{"compound": "PSBr", "space_group": "Ama2", "method": "the Bethe-Salpeter equation (on r2SCAN's bands)", "BSE binding energy of the lowest singlet exciton [eV]": 0.430, "energy of the first bright exciton relative to the lowest singlet exciton [meV]": 0.000, "total oscillator strength of the first bright excitonic transition [per nm³]": 0.79, "lowest bright exciton oscillator strength for optimally polarised light [per nm³]": 2.4, "energy of the lowest singlet exciton relative to the lowest triplet [meV]": 296.3}
{"compound": "H3C-Si-O-Si(NH)-F dimer configuration", "method": "r2SCAN ΔSCF with a full core hole", "N 1s chemical shift [eV]": -0.89, "Si 2p core-level shift of the right atom [eV]": 2.12}
{"compound": "Ti2SiGe", "space_group": "Pmmm", "system": "Sb_{Ge} defect, Sb doping level: 12.5%", "method": "GGA-PBEsol", "cell parameter a [Å]": 3.638, "b [Å]": 3.766, "unit-cell edge length c [Å]": 4.432, "average of the 12 shortest interatomic distances from the doping site [Å]": 2.868, "relative change in volume per atom [%]": 2.010}
{"compound": "NbW2Mo", "space_group": "P2/m", "system": "+2% biaxial strain in the (001) plane", "method": "r²SCAN", "volume [Å^3/atom]": 16.7}
{"compound": "NiSi3P4", "space_group": "I-42m", "method": "a learned potential, Reuss's bound at 300 K, on a structure that the potential relaxed and DFT didn't", "Reuss bulk modulus at 300 K from a machine-learning interatomic potential [GPa]": 117.4}
{"compound": "strontium copper tungstate", "space_group": "I4/m", "observed": "ordered moment = 0.57 μB (for Cu, 3 K, high-flux neutron powder diffraction)", "method": "HSE", "largest site-resolved magnetic moment [Bohr magnetons]": 0.77, "volume magnetization μ0M [T]": 0.00}
{"compound": "YHSe", "space_group": "P-6m2", "method": "r2SCAN+rVV10", "volume [Å^3/atom]": 16.5}
{"compound": "titanium orthosilicate", "space_group": "F-43m", "method": "GGA-PBEsol", "effective mass of electrons [m_0]": 3.62}
{"compound": "Ga3AlN4", "space_group": "P3m1", "system": "(10-10) biaxial strain, ε = +1.2%", "observed": "Al0.25Ga0.75N (alloy): optical gap = 4.2 eV (film, nanostructure, 10 K, approximate absorption edge, waveguide layer in GaN quantum dot heterostructure, photoluminescence excitation)", "method": "GGA-PBE", "calculated E_gap [eV]": 2.24}
{"compound": "ThReZn", "space_group": "Imma", "method": "r2SCAN+rVV10", "density [g/cc]": 13.89, "cohesive energy (E_coh) [eV per atom]": 5.46, "D(EF) [per eV per atom]": 0.66}
{"compound": "matlockite-type lead fluoride iodide", "method": "HSE", "calculated E_gap [eV]": 3.14}
{"compound": "TbIn4Te5", "space_group": "R-3m", "method": "r2SCAN+rVV10", "density [g/cc]": 6.65, "decomposition energy (negative if stable) [meV atom⁻¹]": 61, "D(EF) [per eV per atom]": 0.41}
{"compound": "Li2La2Ti3O10", "space_group": "I4/mmm", "method": "r²SCAN", "bulk elastic modulus [GPa]": 131}
{"compound": "lanthanum orthoniobate", "space_group": "P21/c", "system": "temperature: 300", "method": "r²SCAN", "lattice contribution to the thermal conductivity at 300 K, maximized over direction (Boltzmann equation, r2SCAN functional) [W/(m·K)]": 3.62, "mean κ_lat at 300 K with no phonon–isotope scattering (r2SCAN phonon BTE) [W/(m·K)]": 3.00, "four-phonon scattering rate of heat-carrying phonons normalized to their total rate at 300 K (Boltzmann equation, r2SCAN functional) [%]": 5, "Λ50 at 300 K (phonon BTE, r2SCAN) [nm]": 16.4}
{"compound": "K2AuP", "space_group": "Cmcm", "observed": "volume = 27.90 Å³/atom (diffraction)", "method": "r2SCAN+rVV10", "volume [Å^3/atom]": 27.2}
{"compound": "HfNCl", "space_group": "R-3m", "system": "sheet, 1 layer", "method": "PBE+D3(BJ)", "energy of cleavage [J/m2]": 0.29}
{"compound": "Ba2SrV2O8", "space_group": "P21/m", "method": "r²SCAN", "volume [Å^3/atom]": 15.2}
{"compound": "Sr2LaGaO5", "space_group": "Fmmm", "method": "r²SCAN", "magnetic moment per atom [μB/atom]": 0.00}
{"compound": "Fe(CN)2", "space_group": "P-31m", "method": "r²SCAN", "formation energy [eV per atom]": 0.22}
{"compound": "MgBeSi", "space_group": "P63/mmc", "method": "GGA-PBE", "calculated E_gap [eV]": 0.00}
{"compound": "iron(III) borate", "space_group": "Pnma", "system": "compare: structure", "method": "GGA-PBEsol", "GGA-PBEsol bandgap Eg [eV]": 0.47}
{"compound": "CsCl-type ruthenium monosilicide", "system": "uniaxially strained by +1.5% along [110]", "method": "GGA-PBE", "ΔE vs. the undeformed cell [meV atom⁻¹]": 1.659, "uniaxial tensile stress (negative in compression) [GPa]": 3.087}
{"compound": "In2SeS", "space_group": "R3m", "system": "2D sheet, thickness of 3 layers", "method": "PET-OMAD-S+D3(BJ) (machine-learned potential)", "energy of cleavage [J/m2]": 0.51}
{"compound": "KVCl3", "space_group": "P-1", "method": "r2SCAN+rVV10", "largest site-resolved magnetic moment [Bohr magnetons]": 2.37, "volume magnetization μ0M [T]": 0.00, "ferromagnetic stabilization energy relative to the lowest competing magnetic order [meV per magnetic atom]": -150}